perite (BiPbO2Cl)
functional: r2SCAN
atomic volume: 19.7 Å³/atom
experiment: volume = 19.49 Å³/atom (diffraction)

BeLi2SiO4 (C2221), p-type transport
functional: r²SCAN + spin-orbit coupling
thermoelectric power at 600 K and a carrier density of 1e+18 cm⁻³: 766 μV K⁻¹
thermoelectric power at 600 K and a carrier density of 1e+19 cm⁻³: 568 μV K⁻¹
thermoelectric power at 600 K and a carrier density of 1e+20 cm⁻³: 374 μV K⁻¹
thermoelectric power at 600 K and a carrier density of 1e+21 cm⁻³: 203 μV K⁻¹

Rb2Li2PuO6 (R-3m)
functional: r2SCAN
net spin moment: 0.00 μ_B/atom

Mg2YbSb2 (P-3m1)
functional: r²SCAN + spin-orbit coupling
remark: The undoped crystal's own electrons and holes change the coefficient by 10 μV/K or more up to 10²¹ per cm³ at 300 K, up to 10²¹ at 600 K and up to 10²¹ at 900 K, and the second set's often at heavier doping and lower temperature too. Those values, of which some even have their sign reversed, hang on the overlap, and on giving electrons and holes the same relaxation time. r2SCAN can close a real gap. HSE06 gives these bands a gap of 0.65 eV; The holes are so heavy that they may hop rather than move in bands, which the calculation assumes
intrinsic Seebeck coefficient at 300 K with DOS scattering: -67 μV K⁻¹
intrinsic Seebeck coefficient at 600 K with DOS scattering: -52 μV K⁻¹
intrinsic Seebeck coefficient at 900 K with DOS scattering: -54 μV K⁻¹

Fe13Ag3 (P4/mmm), (110) surface, slab: large
functional: r2SCAN
DFT-r2SCAN adsorption energy of atomic oxygen: -1.569 eV

(110)-oriented InPt2U2 surface (P4/mbm), a half layer of In termination above U
functional: r2SCAN
vacuum work function: 3.90 eV

FeB-type MnB
functional: HSE06
remark: doubtful
minimum optical phonon frequency ω_min at the Γ point (imaginary modes negative): 210.1 cm^-1

PtPdS4 (P2/m)
functional: LDA
remark: doubtful: it includes the strain energy of another functional's geometry
excess enthalpy over a mechanical mixture of P-3m1 PdS2 and P-3m1 PtS2: 9.098 meV per atom

ULiCl4 (I41/a)
functional: r²SCAN+U
formation energy relative to the convex hull: 16 meV per atom
volumetric mass density: 4.38 g/cm3

Fe5K3F15 (Pbam)
functional: HSE06
calculated electronic band gap: 0.00 eV

Ni2Mg2Ca (I4/mmm)
functional: r2SCAN
calculated electronic band gap: 0.00 eV

Nb4SnBa6O18 (R-3m)
functional: r2SCAN
formation energy relative to the convex hull: 0.0 meV per atom
cohesive energy: 6.27 eV per atom
volumetric mass density: 6.39 g/cm3
energy of formation including the spin-orbit interaction: -3.085 eV per atom